Calculated properties

| crystal | symmetry | system | theory | remark | electronic specific heat coefficient Cel/T [mJ/(mol K²)] | experimental value |
|---|---|---|---|---|---|---|
| CoTi2 | I4/mmm | - | PBEsol+DMFT | - | 10.080 | CoTi2 (Fd-3m): Sommerfeld coefficient 5.85 mJ/(mol K²) (by heat capacity, on a single crystal) |
| Al2PtNb | P4/mmm | - | PBEsol+DMFT | - | 5.048 | - |
| Ru3CuNi2Pt2 | Fmmm | - | PBEsol+DMFT | - | 43.792 | - |
| rutile VO2 | P4_2/mnm | - | PBEsol+DMFT | - | 17.943 | - |
| Co3Ir3W2 | P-6m2 | biaxially strained by +1.5% in the (11-20) plane, cell otherwise fixed | PBEsol+DMFT | - | 27.672 | - |
| NbRuGe | P-6m2 | - | PBEsol+DMFT | - | 3.762 | - |
| MoTe2F | R-3m | - | PBEsol+DMFT | doubtful: the cell's symmetry or starting geometry may have kept it from a lower structure | 6.088 | - |
| VTaSnS6 | P-31m | - | PBEsol+DMFT | not the ground state | 24.264 | - |
| Rh5Ag | Cmmm | - | PBEsol+DMFT | - | 33.522 | - |
| VHf2Se4Te2 | P3m1 | - | PBEsol+DMFT | doubtful: the k-mesh, or the interpolation on it, may be too coarse | 44.118 | - |
| Ti2Si | P-62m | - | PBEsol+DMFT | - | 3.963 | - |
| Pt2PdSb2 | R-3m | under uniaxial strain of +1% in the [1-100] direction | PBEsol+DMFT | - | 4.270 | - |
| PdGeSe4 | P2/m | - | PBEsol+DMFT | - | 2.346 | - |
| ordered Ta0.75Nb0.25As | C2 | - | PBEsol+DMFT | - | 0.222 | - |
| SnCoZr | P-62m | - | PBEsol+DMFT | - | 2.607 | - |
| CoHf2Sb | P2_1/m | - | PBEsol+DMFT | - | 6.688 | - |
| NiGe2 | Pnnm | - | PBEsol+DMFT | - | 2.835 | - |
| Cr5Ir | P4/mmm | +3% biaxial strain in the (001) plane | PBEsol+DMFT | - | 22.968 | - |
| VS2 | Cmce | free-standing 2D crystal, 2-layer slab | PBEsol+DMFT | - | 11.394 | - |
| TiWSiC3 (11-20) | P3m1 | d_slab = 6.3 Å | PBEsol+DMFT | - | 6.492 | - |
| Zr2Mo3Ir | R-3m | - | PBEsol+DMFT | - | 11.760 | - |
| FeLaCN (100) | P4/nmm | d_slab = 7.2 Å | PBEsol+DMFT | - | 6.268 | - |
| Pt5Ni4 | - | (001) film, about 8 Å thick ({210} on the underlying cubic axes) | PBEsol+DMFT | - | 64.089 | - |
| Cu4PtNi3 | P2/m | - | PBEsol+DMFT | - | 28.480 | - |